With DFT-r2SCAN, we obtain for rhombohedral Nb₆SrK₂Cl₁₈ (R3̄, rhombohedral) a CV at 50 K of 186 J/(mol K), a CV at 100 K of 394 J/(mol K), a CV at 200 K of 570 J/(mol K), a CV at 298 K of 624 J/(mol K), a CV at 600 K of 659 J/(mol K) and a CV at 1000 K of 670 J/(mol K).
With r2SCAN+rVV10, we obtain for trigonal IrCo₂La₆ (P3̄1m, trigonal) a distance to the convex hull of 118 meV/atom, an E_coh of 4.91 eV atom⁻¹, a density of states at the Fermi level of 0.82 per eV per atom, an unenhanced Sommerfeld coefficient γ of 17.37 mJ/(mol K²), a density of 6.64 g/cm³ and an energy of formation including the spin-orbit interaction of -0.123 eV atom⁻¹.
Calculations on cubic TaW₃ (Pm3̄n, cubic) with DFT-r2SCAN yield a minimum optical phonon frequency ω_min at the Γ point (imaginary modes negative) of 96.11 cm^-1, a mean linear expansion coefficient α at 300 K of 4.926 ppm/°C, an average Grüneisen parameter at 300 K of 1.716, a heat capacity Cp at 300 K of 98.16 J/(mol K) and an entropy at 298.15 K of 143.68 J/(mol K).
Calculations on CuMnBr5 (C2/c) with r2SCAN+U+rVV10 yield a distance to the convex hull of 90 meV/atom, a density of states at the Fermi level of 0.33 per eV per atom, an unenhanced Sommerfeld coefficient γ of 5.39 mJ/(mol K²) and a density of 4.57 g/cm³.
With PBEsol+DMFT, we obtain for tetragonal NiVBaP₂ (I4̄m2, tetragonal) (-2% isotropic strain within the (001) plane) a γ of 26.635 mJ/(mol K²).
With DFT-r2SCAN, we obtain for hexagonal Sn₃BaO₄ (P6̄2c, hexagonal) a vibrational entropy at 50 K of 29.6 J/(mol K), a vibrational entropy at 100 K of 82.4 J/(mol K), a vibrational entropy at 200 K of 168.8 J/(mol K), a vibrational entropy at 298 K of 233.6 J/(mol K), a vibrational entropy at 600 K of 360.8 J/(mol K) and a vibrational entropy at 1000 K of 460.0 J/(mol K).
Calculations on rhombohedral Pb₂TeSe (R3̄m, rhombohedral) (element: Te) with PBEsol, harmonic, at constant volume yield an isochoric heat capacity at T = 298 K from harmonic lattice dynamics (DFT-PBEsol) of 98.4 J/(mol K).
Calculations on rhombohedral Ga₄Cu₂PdCa (R3̄m, rhombohedral) with DFT-r2SCAN yield a distance to the convex hull of 100 meV/atom, an E_coh of 3.52 eV atom⁻¹, a density of states at the Fermi level of 0.31 per eV per atom, an unenhanced Sommerfeld coefficient γ of 5.84 mJ/(mol K²) and a density of 6.70 g/cm³.
With DFT-PBEsol, we obtain for zinc-blende AlAs (at 6 gigapascals) an average Grüneisen parameter at 300 K of 0.189, a heat capacity Cp at 300 K of 43.24 J/(mol K) and an entropy at 298.15 K of 54.32 J/(mol K). When AlAs (F-43m) at ambient pressure is measured, the Grüneisen parameter is 0.66 (high-temperature value, thermal expansion) and the heat capacity is 46 J/(mol K) (single crystal). When AlAs (cubic, F-43m) at ambient pressure is measured, the standard entropy is 60.2 J/(mol K) (298 K).
Calculations on cubic AlIrY₄ (F4̄3m, cubic) with DFT-r2SCAN yield a distance to the convex hull of 0.0 meV/atom, an E_coh of 5.11 eV atom⁻¹, a density of states at the Fermi level of 0.64 per eV per atom, an unenhanced Sommerfeld coefficient γ of 9.06 mJ/(mol K²), a density of 6.16 g/cm³ and an energy of formation including the spin-orbit interaction of -0.569 eV atom⁻¹.
Calculations on LiHf3H8 (Pm-3m) (element: H) with r2SCAN, harmonic yield a first phonon band gap edge ratio from r2SCAN (upper/lower, 1 when there is no gap) of 1.85, a zero-point energy (r2SCAN) of 157.8 meV/atom, a S_vib(298 K, r2SCAN) of 145 J/(mol K), a r2SCAN H-projected mean phonon frequency ⟨ω⟩ of 1190 cm^-1, an average force constant of the H atoms from the r2SCAN meta-GGA of 86 N/m and an RMS displacement of H along one axis at 0 K (r2SCAN) of 0.1213 Å.
Calculations on LaCoCuP2 (I-4m2) with DFT-r2SCAN yield a distance to the convex hull of 75 meV/atom, an E_coh of 4.72 eV atom⁻¹, a density of states at the Fermi level of 0.34 per eV per atom, an unenhanced Sommerfeld coefficient γ of 4.00 mJ/(mol K²) and a density of 6.42 g/cm³.
With PBEsol+DMFT, we obtain for V2GaC (P63/mmc) (+3% biaxial strain in the (0001) plane) a γ of 6.608 mJ/(mol K²).
With DFT-r2SCAN, we obtain for cubic Cu₇YO₁₂ (Im3̄, cubic) a vibrational entropy at 50 K of 12 J/(mol K), a vibrational entropy at 100 K of 64 J/(mol K), a vibrational entropy at 200 K of 208 J/(mol K), a vibrational entropy at 298 K of 342 J/(mol K), a vibrational entropy at 600 K of 640 J/(mol K) and a vibrational entropy at 1000 K of 882 J/(mol K).
Calculations on tetragonal Pt₃VLa₂Ge₄ (P4̄m2, tetragonal) with DFT-r2SCAN yield a distance to the convex hull of 12 meV/atom, an E_coh of 5.47 eV atom⁻¹, a density of states at the Fermi level of 0.27 per eV per atom, an unenhanced Sommerfeld coefficient γ of 6.5 mJ/(mol K²), a density of 10.23 g/cm³ and an energy of formation including the spin-orbit interaction of -0.948 eV atom⁻¹.
Calculations on cubic GaCoRhHf (F4̄3m, cubic) with PBEsol+DMFT yield a γ of 20.200 mJ/(mol K²).
With DFT-r2SCAN, we obtain for cubic AlPdRuMn (F4̄3m, cubic) a distance to the convex hull of 76 meV/atom, an E_coh of 4.88 eV atom⁻¹, a density of states at the Fermi level of 0.54 per eV per atom, an unenhanced Sommerfeld coefficient γ of 5.12 mJ/(mol K²) and a density of 8.67 g/cm³.
Calculations on tetragonal CoCr₈ (I4/mmm, tetragonal) with DFT-r2SCAN yield a distance to the convex hull of 72 meV/atom, an E_coh of 3.55 eV atom⁻¹, a density of states at the Fermi level of 0.53 per eV per atom, an unenhanced Sommerfeld coefficient γ of 11.16 mJ/(mol K²) and a density of 6.94 g/cm³.
Calculations on SrPt4Si4 (I422) with DFT-r2SCAN yield a distance to the convex hull of 0.0 meV/atom, an E_coh of 5.67 eV atom⁻¹, a density of states at the Fermi level of 0.14 per eV per atom, an unenhanced Sommerfeld coefficient γ of 2.97 mJ/(mol K²), a density of 9.97 g/cm³ and an energy of formation including the spin-orbit interaction of -0.850 eV atom⁻¹.
Calculations on orthorhombic Zn₂NiHf (Cmcm, orthorhombic) with DFT-r2SCAN yield a distance to the convex hull of 34 meV/atom, an E_coh of 3.81 eV atom⁻¹, a density of states at the Fermi level of 0.52 per eV per atom, an unenhanced Sommerfeld coefficient γ of 4.92 mJ/(mol K²), a density of 10.35 g/cm³ and an energy of formation including the spin-orbit interaction of -0.324 eV atom⁻¹.
Calculations on alpha-Ga₂O₃ (R3̄c, rhombohedral) with DFT-r2SCAN yield a mean linear expansion coefficient α at 300 K of 6.511 ppm/°C, an average Grüneisen parameter at 300 K of 1.452, a heat capacity Cp at 300 K of 92.85 J/(mol K) and an entropy at 298.15 K of 80.00 J/(mol K). Measurements on it find a linear thermal expansion coefficient of 9.347 10⁻⁶/K (along c, 273 K, constant). Measurements on Ga2O3 (C2/m) find a standard entropy of 85 J/(mol K) (298.15 K, evaluated compilation). Measurements on Ga2O3 (rhombic) find a heat capacity of 92.1 J/(mol K) (298 K).
With DFT-r2SCAN, we obtain for Zr4AgC3 (P63/mmc) a distance to the convex hull of 42 meV/atom, an E_coh of 6.83 eV atom⁻¹, a density of states at the Fermi level of 0.41 per eV per atom, an unenhanced Sommerfeld coefficient γ of 7.68 mJ/(mol K²) and a density of 6.92 g/cm³.
With DFT-r2SCAN, we obtain for tetragonal Ti₃Ho₂Si₄ (P4₁2₁2, tetragonal) a distance to the convex hull of 0.0 meV/atom, a density of states at the Fermi level of 0.61 per eV per atom, an unenhanced Sommerfeld coefficient γ of 12.96 mJ/(mol K²), a density of 6.11 g/cm³ and a total magnetization excluding 4f moments of 1.3 μB per formula unit.
With DFT-PBEsol, we obtain for Sc2Se3 (Immm) a minimum optical phonon frequency ω_min at the Γ point (imaginary modes negative) of 69.58 cm^-1, a mean linear expansion coefficient α at 300 K of 12.72 ppm/°C, an average Grüneisen parameter at 300 K of 1.071, a heat capacity Cp at 300 K of 119.20 J/(mol K) and an entropy at 298.15 K of 174.15 J/(mol K).
Calculations on the (11-20) surface of V2ZnN (R-3m) (4.3 Å film) with PBEsol+DMFT yield a γ of 8.340 mJ/(mol K²).
Calculations on Ta3Nb (Cmcm) with PBEsol+DMFT yield a γ of 14.348 mJ/(mol K²).
Calculations on MgSnS2 (Pnma) with r2SCAN+rVV10, harmonic, at constant volume yield a harmonic vibrational heat capacity at 298 K calculated with r2SCAN of 90.8 J/(mol K).
With DFT-r2SCAN, we obtain for tetragonal Fe₂VY (P4/mmm, tetragonal) a distance to the convex hull of 265 meV/atom, an E_coh of 4.36 eV atom⁻¹, a density of states at the Fermi level of 1.29 per eV per atom, an unenhanced Sommerfeld coefficient γ of 12.20 mJ/(mol K²) and a density of 6.37 g/cm³.
Calculations on TaRu2In (Fm-3m) (+6.75% shear strain between [110] and [001]) with PBEsol+DMFT yield a γ of 0.820 mJ/(mol K²).
With PBEsol+DMFT, we obtain for hexagonal Ga₃NiAg₂La₃ (P6̄2m, hexagonal) a γ of 16.443 mJ/(mol K²).
With first-order quasi-harmonic phonons in HSE06 (with r2SCAN's k-mesh correction), we obtain for In2TeO6 (P321) a HSE06-calculated bulk modulus in the Reuss approximation at T = 300 K of 160.1 GPa, a mean αL (HSE06, 300–1000 K) of 6.2 ppm/°C, a coefficient of linear thermal expansion αL at 300 K, averaged over directions (HSE06 hybrid functional) of 4.9 ppm/°C, an average Grüneisen parameter at 300 K (HSE06) of 0.97, a constant-pressure heat capacity Cp at 300 K (HSE06) of 167.4 J/(mol K) and a HSE06 thermal pressure coefficient at 300 K of 2.40 MPa/K.
With PBEsol+DMFT, we obtain for TiIrRhPt (Pmmm) a γ of 4.696 mJ/(mol K²).